La-Zn compound LaZn₂ (P6/mmm, #191) by r²SCAN => E_form -0.4 eV per atom [lab value: LaZn2 (Imma): formation enthalpy = -101.1 kJ/mol (powder, 298 K, solution calorimetry in liquid tin)]
CsCl-type PrZn by PBE => E_form -0.3 eV per atom
Cu4Rh5O10 (C2/m) by r²SCAN => E_form -0.8 eV per atom
YB₆ (yttrium boride) (Pm3̄m, #221) by PET-OMAD-S (machine-learned potential) => E_form -0.4 eV per atom
Mg₃N (magnesium nitride) (P6₃22, #182) by PBE (remark: doubtful: it includes the strain energy of another functional's geometry) => E_form -0.2 eV per atom
HfSiC₂ (R3m, #160) by rev-vdW-DF2 => E_form -0.1 eV per atom
Cs₂Hf₂O₅ (cesium hafnium oxide) (Fddd, #70) by PBE => E_form -2.7 eV per atom
Cr₂Ti₂CN₃ (Imm2, #44) by r²SCAN => E_form -1.2 eV per atom
Lu-Pt-Al compound LuPt₂Al₂ (I4/mmm, #139) by r²SCAN => E_form -1.2 eV per atom
ScFeCoSi2 (I-4m2) by r²SCAN => E_form -0.6 eV per atom
Li₂GeO₃ (P6₁, #169) by r²SCAN => E_form -2.1 eV per atom
MnBe2Al2 (P-1) by r²SCAN => E_form 0.1 eV per atom